DFT results

With GGA-PBE, we obtain for Ni₂Ru₄Cr₆B (Fd3̄m, no. 227) a lattice parameter along the a axis of 10.85 Å. With GGA-PBEsol, we obtain for ordered Sc₀.₅Ga₀.₅N (P3m1, no. 156) (at 10 GPa) a lattice parameter along the a axis of 3.316 Å, a cell parameter along the c axis of 5.065 Å, a mass per unit volume of 4.912 g/cm^3, a mean nearest-neighbor separation of 1.950 Å, a distance from gallium to the closest atom in its first coordination shell of 1.915 Å and a longest center-to-vertex distance in the Ga coordination polyhedron of 1.975 Å. As measured, KBrF4 (I4/mcm) has a = 6.17, c = 11.1 Å (powder neutron diffraction). With GGA-PBEsol, we obtain for KBrF4 (I4/mcm) a lattice parameter along the a axis of 6.171 Å, a cell parameter along the c axis of 11.11 Å, a mass per unit volume of 3.061 g/cm^3 and a mean nearest-neighbor separation of 2.055 Å. In the lab, unstrained Cu3Pt (ordered Cu3Au type, Pm-3m) shows a = 3.682 Å. With GGA-PBEsol, we obtain for Cu₃Pt (Pm3̄m, no. 221) (biaxial ε∥ = +1.5%, (111) plane) a lattice parameter along the a axis of 3.688 Å, a mass per unit volume of 12.77 g/cm^3, a mean nearest-neighbor separation of 2.584 Å, a distance from copper to the closest atom in its first coordination shell of 2.584 Å, a longest center-to-vertex distance in the Cu coordination polyhedron of 2.632 Å and an εzz (z normal to the (111) plane) of -1.300 %. With GGA-PBEsol, we obtain for WTaSi₄ (P4/mmm, no. 123) a lattice parameter along the a axis of 3.225 Å, a cell parameter along the c axis of 7.988 Å, a mass per unit volume of 9.536 g/cm^3 and a mean nearest-neighbor separation of 2.630 Å. With r²SCAN, we obtain for a Se-for-Cl substitution (SeCl) (next to 2 K and 4 Na) in ordered Na₀.₅K₀.₅Cl (P4/mmm, no. 123) (substituted fraction x = 1/16) a lattice parameter along the a axis of 4.261 Å, a cell parameter along the c axis of 6.043 Å, a mean dopant–neighbour distance over the 6 closest atoms of 3.102 Å and a relative variation of the volume per atom of 1.232 %. Measurements on Li2Se (antifluorite, Fm-3m) at ambient pressure find a = 6.017 Å. Measurements on Li2Se (fluorite, Fm-3m) at ambient pressure find a density of 2.83 g/cm³ (X-ray). With GGA-PBEsol, we obtain for antifluorite Li₂Se (Fm3̄m, no. 225) (at 1.5 GPa) a lattice parameter along the a axis of 5.861 Å, a mass per unit volume of 3.063 g/cm^3, a mean nearest-neighbor separation of 2.538 Å, a distance from lithium to the closest atom in its first coordination shell of 2.538 Å, a longest center-to-vertex distance in the Li coordination polyhedron of 2.538 Å and a relative volume change of -3.820 %. With GGA-PBEsol, we obtain for ordered Ga₀.₅Al₀.₅P₀.₅Sb₀.₅ (Pmm2, no. 25) ([010] axis strained uniaxially by -3.6%) a lattice parameter along the a axis of 4.096 Å, a lattice parameter b of 3.946 Å, a cell parameter along the c axis of 5.896 Å, a mass per unit volume of 4.346 g/cm^3, a mean nearest-neighbor separation of 2.441 Å and a distance from antimony to the closest atom in its first coordination shell of 2.575 Å. In experiments on BPO4 (H0_7, I-4) at ambient pressure, a = 4.341, c = 6.653 Å. In experiments on BPO4 (I-4) at ambient pressure, the density is 2.81 g/cm³. With GGA-PBEsol, we obtain for cristobalite-type BPO₄ (I4̄, no. 82) (at 4 GPa) a lattice parameter along the a axis of 4.238 Å, a cell parameter along the c axis of 6.651 Å, a mass per unit volume of 2.941 g/cm^3, a mean nearest-neighbor separation of 1.474 Å, a distance from oxygen to the closest atom in its first coordination shell of 1.461 Å and a longest center-to-vertex distance in the O coordination polyhedron of 1.538 Å. Calculations on W4Mo (R-3m) with GGA-PBEsol yield a lattice parameter along the a axis of 4.454 Å, a cell parameter along the c axis of 13.63 Å, a mass per unit volume of 17.68 g/cm^3 and a mean nearest-neighbor separation of 2.726 Å. Experimentally, unstrained LiO (hexagonal, P63/mmc) has a density of 2.31 g/cm³ (298 K). Experimentally, unstrained LiO (P63/mmc) has a = 3.183, c = 7.726 Å (diffraction). With GGA-PBEsol, we obtain for hexagonal LiO (P6₃/mmc, no. 194) (biaxial ε∥ = +3%, (112̄0) plane) a lattice parameter along the a axis of 3.186 Å, a cell parameter along the c axis of 7.785 Å, a mass per unit volume of 2.276 g/cm^3, a mean nearest-neighbor separation of 1.793 Å, a distance from lithium to the closest atom in its first coordination shell of 1.969 Å and a longest center-to-vertex distance in the Li coordination polyhedron of 2.241 Å. As measured, TeO2 (P41212) has a = 4.808, c = 7.612 Å (X-ray diffraction) and a density of 6.019 g/cm³ (paratellurite, single crystal). Calculations on α-TeO2 (P41212) with GGA-PBE yield a lattice parameter along the a axis of 4.976 Å, a cell parameter along the c axis of 7.628 Å and a mass per unit volume of 5.612 g/cm^3. As measured, Cs2TeBr6 (Fm-3m) has a = 10.916 Å (single crystal, 293 K, single-crystal X-ray diffraction). Calculations on vacancy-ordered double perovskite Cs₂TeBr₆ with r²SCAN yield a lattice parameter along the a axis of 11.06 Å, a mass per unit volume of 4.285 g/cm^3 and a mean nearest-neighbor separation of 2.986 Å. Calculations on a Ga-for-Si substitution (GaSi) in ordered Ge₀.₇₅Si₀.₂₅ (P6̄m2, no. 187) (substituted fraction x = 1/8) with r²SCAN yield a lattice parameter along the a axis of 3.958 Å, a cell parameter along the c axis of 13.03 Å, a mean dopant–neighbour distance over the 4 closest atoms of 2.420 Å and a relative variation of the volume per atom of 0.429 %. In the lab, CdLa (Pm-3m) shows a = 3.91 Å (CsCl type (B2)). Calculations on CsCl-type CdLa (Pm3̄m, no. 221) with GGA-PBEsol yield a lattice parameter along the a axis of 3.860 Å, a mass per unit volume of 7.259 g/cm^3, a mean nearest-neighbor separation of 3.342 Å, a distance from lanthanum to the closest atom in its first coordination shell of 3.342 Å and a longest center-to-vertex distance in the La coordination polyhedron of 3.342 Å. Measurements on PbS (Fm-3m) find a = 5.936 Å (galena) and a density of 7.5 g/cm³ (300 K). Calculations on galena (PbS) with GGA-PBEsol yield a lattice parameter along the a axis of 5.898 Å, a mass per unit volume of 7.747 g/cm^3, a mean nearest-neighbor separation of 2.949 Å, a distance from sulfur to the closest atom in its first coordination shell of 2.949 Å and a longest center-to-vertex distance in the S coordination polyhedron of 2.949 Å. In the lab, unstrained NbN (hexagonal, P63/mmc) shows a = 2.968, c = 5.548 Å. In the lab, unstrained NbN (phase not stated) shows a density of 8.4 g/cm³ (298 K). Calculations on anti-NiAs-type NbN (biaxial ε∥ = +2%, (0001) plane) with GGA-PBEsol yield a lattice parameter along the a axis of 3.017 Å, a cell parameter along the c axis of 5.452 Å, a mass per unit volume of 8.261 g/cm^3, a mean nearest-neighbor separation of 2.212 Å, a distance from nitrogen to the closest atom in its first coordination shell of 2.212 Å and a longest center-to-vertex distance in the N coordination polyhedron of 2.212 Å. Calculations on ordered ZnS₀.₆Se₀.₄ (Cm, no. 8) with GGA-PBEsol yield a lattice parameter along the a axis of 6.689 Å, a lattice parameter b of 3.862 Å and a cell parameter along the c axis of 15.98 Å. Calculations on ordered In₀.₄Al₀.₆P₀.₈As₀.₂ (Imm2, no. 44) with GGA-PBEsol yield a lattice parameter along the a axis of 4.011 Å, a lattice parameter b of 20.02 Å and a cell parameter along the c axis of 5.661 Å. In the lab, InTi3C (Pm-3m) shows a = 4.199 Å (perovskite). With GGA-PBEsol, we obtain for antiperovskite InTi₃C (Pm3̄m, no. 221) a lattice parameter along the a axis of 4.198 Å, a mass per unit volume of 6.069 g/cm^3, a mean nearest-neighbor separation of 2.273 Å and a mean separation ⟨d⟩ between indium and its 12 closest neighbors of 2.969 Å. When SnCs2Cl6 (Fm-3m) is measured, a = 10.37 Å (K2PtCl6 type (J1_1)). Calculations on vacancy-ordered double perovskite SnCs₂Cl₆ with GGA-PBEsol yield a lattice parameter along the a axis of 10.35 Å, a mass per unit volume of 3.582 g/cm^3, a mean nearest-neighbor separation of 2.719 Å, a distance from chlorine to the closest atom in its first coordination shell of 2.451 Å and a longest center-to-vertex distance in the Cl coordination polyhedron of 2.451 Å. Measurements on LiNbO3 (R3c) find a = 5.147, c = 13.856 Å (trigonal R3c, 298 K). Calculations on ferroelectric LiNbO3 (R3c) with r²SCAN yield a lattice parameter along the a axis of 5.131 Å and a cell parameter along the c axis of 13.88 Å. Calculations on a Sb-for-Sn substitution (SbSn) (site 3 of 4) in ordered SnS₀.₅Se₁.₅ (P2/m, no. 10) (12.5% Sb doping) with r²SCAN+D3(BJ) yield a lattice parameter along the a axis of 6.561 Å, a lattice parameter b of 3.802 Å, a cell parameter along the c axis of 12.33 Å, a mean dopant–neighbour distance over the 6 closest atoms of 2.697 Å and a relative variation of the volume per atom of 0.516 %. With r²SCAN, we obtain for a S-for-Sb substitution (SSb) in cubic ZnLiSb (substituted fraction x = 1/8) a lattice parameter along the a axis of 6.322 Å, a mean dopant–neighbour distance over the 8 closest atoms of 2.636 Å and a relative variation of the volume per atom of -1.020 %. When Li2O (Fm-3m) at ambient pressure is measured, the density is 2.013 g/cm³ (given as specific gravity). When Li2O (fluorite, Fm-3m) at ambient pressure is measured, a = 4.62 Å (X-ray diffraction). With GGA-PBEsol, we obtain for Li₂O (Fm3̄m, no. 225) (at 3 GPa) a lattice parameter along the a axis of 4.535 Å, a mass per unit volume of 2.128 g/cm^3, a mean nearest-neighbor separation of 1.964 Å, a distance from lithium to the closest atom in its first coordination shell of 1.964 Å, a longest center-to-vertex distance in the Li coordination polyhedron of 1.964 Å and a relative volume change of -3.275 %. With GGA-PBEsol, we obtain for ordered Sc₀.₅Al₀.₅N (P3m1, no. 156) a lattice parameter along the a axis of 3.327 Å, a cell parameter along the c axis of 5.118 Å, a mass per unit volume of 3.383 g/cm^3, a mean nearest-neighbor separation of 1.940 Å, a distance from aluminum to the closest atom in its first coordination shell of 1.882 Å and a longest center-to-vertex distance in the Al coordination polyhedron of 1.979 Å. Measurements on Sn (white tin (tetragonal), I41/amd) at ambient pressure find a density of 7.31 g/cm³. Measurements on Sn (β tetragonal, I41/amd) at ambient pressure find a = 5.831 Å. With GGA-PBEsol, we obtain for white tin (Sn) (at 8 GPa) a lattice parameter along the a axis of 5.623 Å, a cell parameter along the c axis of 3.047 Å, a mass per unit volume of 8.183 g/cm^3, a mean nearest-neighbor separation of 2.913 Å, a distance from tin to the closest atom in its first coordination shell of 2.913 Å and a longest center-to-vertex distance in the Sn coordination polyhedron of 3.047 Å. As measured, unstrained KO3Br (R3m) has a = 6.014, c = 8.156 Å. As measured, unstrained KO3Br (hexagonal, R3m) has a density of 3.27 g/cm³ (298 K). With r²SCAN, we obtain for KO₃Br (R3m, no. 160) (biaxial ε∥ = +2.4%, (0001) plane) a lattice parameter along the a axis of 6.098 Å, a mass per unit volume of 3.246 g/cm^3, a mean nearest-neighbor separation of 1.923 Å, a distance from potassium to the closest atom in its first coordination shell of 2.919 Å, a longest center-to-vertex distance in the K coordination polyhedron of 3.103 Å and an εzz (z normal to the (0001) plane) of -2.892 %. Calculations on ordered Cd₀.₅Zn₀.₅O (P4̄m2, no. 115) with GGA-PBEsol yield a lattice parameter along the a axis of 3.366 Å, a cell parameter along the c axis of 4.906 Å, a mass per unit volume of 6.268 g/cm^3 and a mean nearest-neighbor separation of 2.036 Å. Experimentally, NaCl (Fm-3m) at ambient pressure has a = 5.64 Å (298 K). Experimentally, NaCl (halite, Fm-3m) at ambient pressure has a density of 2.16 g/cm³ (298 K). Calculations on rock salt NaCl (at 4 GPa) with GGA-PBEsol yield a lattice parameter along the a axis of 5.382 Å, a mass per unit volume of 2.490 g/cm^3, a mean nearest-neighbor separation of 2.691 Å, a distance from sodium to the closest atom in its first coordination shell of 2.691 Å, a longest center-to-vertex distance in the Na coordination polyhedron of 2.691 Å and a relative volume change of -10.71 %. With r²SCAN, we obtain for a P-for-N substitution (PN) (site 4 of 4) in ordered W₀.₃₇₅Mo₀.₆₂₅N (P6̄m2, no. 187) (12.5% P doping) a lattice parameter along the a axis of 2.877 Å, a cell parameter along the c axis of 23.59 Å, a mean dopant–neighbour distance over the 6 closest atoms of 2.441 Å and a relative variation of the volume per atom of 4.773 %. Calculations on AlB₂N₃ (Cmc2₁, no. 36) with GGA-PBE yield a lattice parameter along the a axis of 2.733 Å, a lattice parameter b of 14.71 Å and a cell parameter along the c axis of 4.380 Å.